Calculated properties

r2SCAN+D3(BJ) predicts that CsRbSrS2O8 (R3m) (on the lattice of CsRbSrSe2O8) has a lowest optical phonon frequency at Γ (imaginary shown as negative) of -52.01 cm^-1, a one-third of the trace of the high-frequency dielectric tensor of 2.455, a directionally averaged long-wavelength refractive index of 1.567 and a birefringence (ne − no) of -0.016. r2SCAN meta-GGA gives famatinite-type In0.75Ga0.25As (#121) a calculated VBM–CBM gap of 0.23 eV. When In0.75Ga0.25As (alloy, F-43m) is measured, the band gap is 0.57 eV (13 K, photoluminescence). r2SCAN meta-GGA gives the magnesium titanium nitride MgTi5N6 (#12) a crystallographic density Dx of 5.07 g/cm^3, a formation energy with respect to competing phases of -8 meV/atom, a cohesive energy of 6.32 eV per atom and a DOS at the Fermi level of 0.34 per eV per atom. r2SCAN+rVV10 predicts that the rubidium cadmium phosphide RbCdP (#187) has a closest Cd–P contact distance of 2.53 angstrom and a closest Rb–Cd contact distance of 3.67 angstrom. r2SCAN meta-GGA predicts that intermetallic La2MgIn9 (#123) has a calculated VBM–CBM gap of 0.00 eV. HSE06 hybrid DFT predicts that the potassium tungsten fluoride K3WF7 (#8) has a maximum absolute site-projected moment within W spheres of 0.99 Bohr magnetons. r2SCAN meta-GGA predicts that the lithium yttrium protactinium sulfide Li3Y3PaS8 (#166) has an E_hull of 30 meV/atom, a cohesive energy of 5.19 eV per atom, a crystallographic density Dx of 3.85 g/cm^3 and a ΔEf with SOC of -2.052 eV per atom. r2SCAN+SOC predicts that holes in Ag2MgSiS4 (I-4) has a highest power factor normalised by the relaxation time at room temperature of 18 ×10¹⁰ W/(m K² s), a highest power factor normalised by the relaxation time at 600 K of 34 ×10¹⁰ W/(m K² s) and a highest power factor normalised by the relaxation time at 900 K of 38 ×10¹⁰ W/(m K² s).